With PET-OMat-S (machine-learned potential), we obtain for TiPt₂CoGe₂ (No. 187) a volume of 14.8 Å³ per atom.

With GAM, we obtain for HgZn₃STe₃ (No. 156) (biaxial ε_∥ = +2.4%, (101̄0) plane) an energy relative to the unstrained cell of 5.704 meV/atom and a mean in-plane stress, positive in tension of 1.369 GPa.

In experiments on Na4Al3Si3O12Cl (P-43n), the volume is 15.26 Å³/atom (301 K, diffraction). With DFT (r2SCAN), we obtain for sodalite (Na₄Al₃Si₃O₁₂Cl) a volume of 15.2 Å³ per atom.

Calculations on Y₄SiSb₂ (No. 122) with r2SCAN+rVV10 yield a sizes of spin moments (with spin-orbit coupling, Y) of 0.19 μB and a net spin moment (with spin-orbit coupling) of 1.86 μB per formula unit.

Calculations on K3PdHS2O6Cl2 (Cmc21) with DFT (r2SCAN) yield a field gradient Vzz (H) of 0.56 ×10²¹ V/m², a field gradient's asymmetry (H) of 0.93, a quadrupole coupling size (H) of 0.039 MHz, a highest NQR line (H) of 0.038 MHz, a field gradient Vzz (S) of -8.83 ×10²¹ V/m² and a field gradient's asymmetry (S) of 0.43.

With DFT (r2SCAN), we obtain for BaMgMnS₃ (No. 63) a mean field temperature of 257 K, a Curie Weiss temperature of -387 K, a magnon bandwidth of 34 meV, a fastest magnon speed of 21 km/s and a slowest magnon speed of 1.5 km/s.

With DFT (r2SCAN), we obtain for MgAuAl₂ (No. 63) an interband ε2 (0.5 eV) of 22, an interband ε2 (0.75 eV) of 27, an interband ε2 (1 eV) of 29, an interband ε2 (1.25 eV) of 22, an interband ε2 (1.5 eV) of 21 and an interband ε2 (2 eV) of 26.

Calculations on Ca₂Pd₄CuSb₃ (No. 115) with DFT (r2SCAN) yield an elastic constant (C11) of 120 GPa, an elastic constant (C12) of 55.4 GPa, an elastic constant (C13) of 90.4 GPa, an elastic constant (C33) of 132 GPa, an elastic constant (C44) of 14.8 GPa and an elastic constant (C66) of 11.6 GPa.